When CaGaSn (space group P6_3/mmc, hexagonal) is calculated with r2SCAN, the plasma frequency is 1.7 eV, the rms Fermi velocity is 0.55 ×10⁶ m/s, the sum of the spin-up and spin-down DOS at the Fermi energy is 0.09 per eV per atom, the electron–phonon mass-enhancement parameter λ is 0.10, the electron–phonon transport coupling constant λtr is 0.10 and the λtr-weighted median phonon energy is 11 meV.
We ran BEEF-vdW on a neutral Mo vacancy (next to 5 S and 1 Se) in NbMo3S7Se (space group Cm) (24-atom cell, from the pure elements) (remark: doubtful: it includes the strain energy of another functional's geometry) and found that its ΔEf is 5.58 eV.
We ran r2SCAN on CaB2S4 (space group Pbcn) and found that its E_form is -1.00 eV atom⁻¹.
We ran r2SCAN+rVV10 on Ra2Cd2P3 (space group C2/m, monoclinic) and found that its E_form is -0.81 eV atom⁻¹.
When KTi2H2F11 (space group P-1, triclinic) is calculated with r2SCAN, the K 3p electron count per atom (filled states) is 6.0, the normalized first moment of the occupied K 3p projected density of states about the VBM is -8.21 eV, the Ti 3d electron count per atom (filled states) is 1.7, the normalized first moment of the occupied Ti 3d projected density of states about the VBM is -2.47 eV, the H 1s electron count per atom (filled states) is 0.2 and the normalized first moment of the occupied H 1s projected density of states about the VBM is -4.67 eV.
We ran r2SCAN+rVV10 on the (100) surface of Ruddlesden-Popper Ba4Zr3S10 (space group I4/mmm, tetragonal) (Ba4Zr3S10 termination above Ba4Zr3S10) and found that its vertical relaxation of surface zirconium (negative towards the centre of the slab) is -0.09 Å and its vertical relaxation of surface barium (negative towards the centre of the slab) is -0.42 Å.
When LaCO3F (space group P-62m, hexagonal) (+1.2% shear strain between [0001] and [11-20]) is calculated with PBEsol, the lowest zone-center optical phonon frequency (negative if imaginary) is 53.36 cm-1, the mean high-frequency relative permittivity is 3.364 and the static refractive index n(0) averaged over directions is 1.834.
When KHTeO3 (space group P-1) is calculated with r2SCAN + SOC, the spin splitting ΔEVB is 0.00 meV, the k-linear spin-splitting coefficient of the valence band is 0.00 eV Å, the conduction-band spin splitting is 0.00 meV and the conduction-band spin-splitting coefficient α is 0.00 eV Å.
When V4SnC2P (space group P-6m2, hexagonal) is calculated with r2SCAN, the V 3d electron count per atom (filled states) is 3.9, the centre of gravity of the occupied V 3d states with respect to the Fermi energy is -2.78 eV, the Sn 5s electron count per atom (filled states) is 1.4, the centre of gravity of the occupied Sn 5s states with respect to the Fermi energy is -7.99 eV, the Sn 5p electron count per atom (filled states) is 2.8 and the C 2p electron count per atom (filled states) is 3.3.
We ran r2SCAN on RhPd2Al3 (space group P4/mmm, tetragonal) and found that its E_form is -0.97 eV atom⁻¹.
When the (10-14) surface of rhombohedral perovskite lanthanum gallium oxide (O termination above LaGaO, from the bulk band edges) is calculated with r2SCAN, the surface IP is 6.74 eV.
When Zr2V2FeCo (space group Amm2, orthorhombic) is calculated with r2SCAN, the N_4d(EF) of Zr in states/(eV·Zr atom) is 0.61, the N_3d(EF) of V in states/(eV·V atom) is 0.97, the N_3d(EF) of Fe in states/(eV·Fe atom) is 0.55 and the N_3d(EF) of Co in states/(eV·Co atom) is 0.80.
When Sr3Pd2As3 (space group Cmcm) is calculated with r2SCAN+rVV10, the Pd 4d electron count per atom (filled states) is 9.5, the centre of gravity of the occupied Pd 4d states with respect to the Fermi energy is -2.83 eV, the As 4s electron count per atom (filled states) is 1.7, the centre of gravity of the occupied As 4s states with respect to the Fermi energy is -10.67 eV, the As 4p electron count per atom (filled states) is 4.2 and the centre of gravity of the occupied As 4p states with respect to the Fermi energy is -2.56 eV.
When SrPb4Se5 (space group Immm, orthorhombic) is calculated with HSE06 (remark: doubtful), the electron band mass is 0.34 mₑ.
When YSc3O6 (space group Ia-3, cubic) is calculated with r2SCAN, the E_form is -3.83 eV atom⁻¹.
When CdBeS2 (space group P-4m2, tetragonal) is calculated with r2SCAN shifted to the HSE06 gap, the static index of refraction (electronic only) is 2.29, the high-frequency dielectric constant ε∞ is 5.24, the refractive index at 589 nm is 2.38, the long-wavelength Δn is 0.090, the Δn(589 nm) is 0.098 and the Vd is 19.
We ran PET-OMat-S (machine-learned potential) on Y3PTe2 (space group P-3m1, trigonal) (remark: without LO-TO splitting) and found that its highest-frequency Γ mode without LO–TO splitting is 285 cm-1.
When the point defect Li_Hg in HgZn2Se3 (space group Cc, monoclinic) is calculated with HSE06, the charge-state transition level (0/-) referenced to the VBM is 0.04 eV and the charge-state transition level (0/-) under the CBM is 1.40 eV.
We ran mBEEF on the neutral point defect Va_O (site 8 of 8) in MgZn7O8 (space group Cm, monoclinic) (32-atom cell, from the pure elements) (remark: doubtful: it includes the strain energy of another functional's geometry) and found that its ΔEf is 4.20 eV.
When HfS2Br2 (space group C2/m, monoclinic) is calculated with PET-OMAD-S+D3(BJ) (machine-learned potential) (remark: without LO-TO splitting), the highest-frequency Γ mode without LO–TO splitting is 541 cm-1.
We ran r2SCAN+rVV10 on CsY3HfZr4N9 (space group P3m1, trigonal) and found that its net spin moment is 0.00 μ_B/atom.
We ran r2SCAN on ZrTi2Al4 (space group I4/mmm) and found that its log-log slope of magnetic moment versus volume is 1.92 and its hydrostatic bulk modulus is 117 GPa.
We ran HSE06 on the Al_B–N_B complex in hexagonal boron nitride and found that its binding energy Eb (Fermi energy at mid-gap, > 0 is attractive) is 0.26 eV and its binding energy Eb (neutral pair from neutral constituents, > 0 is attractive) is 0.26 eV.
We ran r2SCAN+rVV10 on the (10-1) surface of CaSbO2Cl (space group P21/m) and found that its E_surf is 0.44 J/m².
We ran r2SCAN with HSE06 band edges on the point defect O_i in ThOSe (thorium oxide selenide) (space group P4/nmm, tetragonal) (in the growth that favours it most) (remark: further charges may be stable) and found that its formation energy E_f of the defect with charge 0 for a Fermi level at the top of the valence band is 2.24 eV, its formation energy E_f of the defect with charge -1 for a Fermi level at the top of the valence band is 4.17 eV and its formation energy E_f of the defect with charge -2 for a Fermi level at the top of the valence band is 5.41 eV.
When Nb2MoZn (space group P4/mmm) (-0.75% uniaxial strain along [110]) is calculated with r2SCAN, the mean strain normal to the load axis is 0.257 %.
As measured, unstrained Bi (R-3m) has a volume of 35.38 Å³/atom (diffraction). When elemental bismuth-IV (+1.5% uniaxial strain along [001]) is calculated with PBEsol, the V/N is 31.0 Å^3/atom.
When PdPt4Au2 (space group Cmmm, orthorhombic) is calculated with r2SCAN, the E_form is 0.02 eV atom⁻¹.
When Ti2Mo3Si4 (space group P21/c) is calculated with r2SCAN, the 450 nm reflectance is 46 %, the 550 nm reflectance is 47 %, the 633 nm reflectance is 50 % and the 650 nm reflectance is 51 %.
We ran r2SCAN on Sc3Zr2Co2 (space group C2/m, monoclinic) and found that its elastic tensor component C46 is 3.6 GPa.
We ran r2SCAN+rVV10 with HSE06 band edges on Fd-3m LaMg2(100) on I4/mmm Ca4As2O(001) (remark: this method failed a lab check: a barrier's change between two metals on one substrate) and found that its n-type barrier height is 0.58 eV and its p-type barrier height is 1.28 eV.
When a neutral In interstitial in In3Al2NP4 (space group Cm) (30-atom cell) is calculated with BLYP+D3 (remark: doubtful: the moment doesn't fit the electron count, so bands are partly filled on this k-mesh), the total spin magnetic moment of the cell is 0.667 μ_B and the maximum local spin moment is 0.140 μ_B.